First-principles data

Rb3NiO3 [Amm2] was studied in r2SCAN meta-GGA, where its density equals 4.14 g/cm³ and its cohesive energy equals 3.45 eV/atom.
Within PET-OMAD-S (machine-learned potential), Ga3P2As [I-4m2] is found to have a bulk modulus of 73 GPa.
Measurements on Fe (Im-3m) find a saturation moment per atom of 2.2 μB (bulk). Within AM05, α-Fe is found to have a magnetic moment of 2.16 μB per atom.
Within r2SCAN+U, Ag3Cr2F12 [P-3] is found to have a largest atomic moment of 2.22 μB and a magnetisation of 0.10 T.
Within r2SCAN meta-GGA, MgSc2O4 [Pnma] is found to have a mean mass of the heavier carrier of 2.34 mₑ and a ratio of the heavier carrier's mean mass to the lighter one's of 1.10.
Within r2SCAN meta-GGA, Ag6Mo2O7ClF3 [P3m1] is found to have a shear modulus of 9 GPa and a Young's modulus of 25 GPa.
PuPtAu [Imma] was studied in DFT (PBE), where its volume equals 20.3 Å³ per atom.
CoSeI [Pmmn] was studied in r2SCAN+rVV10, where its width of the hyperbolic range of photon energy equals 0.10 eV, its chroma C* equals 5, its lightness L* equals 68, its redness a* equals 2, its yellowness b* equals 5 and its least plasma energy over polarisations equals 0.74 eV.
Within r2SCAN meta-GGA, ScRh3Tl2 [P-3m1] is found to have a formation energy of -0.40 eV per atom.
SrAuGe [P-6m2] was studied in r2SCAN meta-GGA, where its plasma energy in r2SCAN equals 4.74 eV, its resistivity at 300 K of a square wire 8 nm wide in r2SCAN equals 35.7 μΩ cm, its phonon-limited resistivity at 77 K by Ziman's formula in r2SCAN equals 6.56 μΩ cm, its rise of the phonon-limited resistivity with temperature at 300 K in r2SCAN equals 0.344 % per K, its Drude lifetime of the electrons at 300 K in r2SCAN equals 7.0 fs and its ratio of the highest to the lowest resistivity by direction equals 2.91.
Within rev-vdW-DF2, vacancy-ordered double perovskite Cs2TiI6 is found to have a volume of 41.1 Å³ per atom.
Measurements on InTe (P63/mmc) find a band gap of 1.8 eV (film, 2 layers, scanning tunnelling spectroscopy). Within rSCAN, InTe [P63/mmc] is found to have a calculated smallest direct gap of 0.772 eV.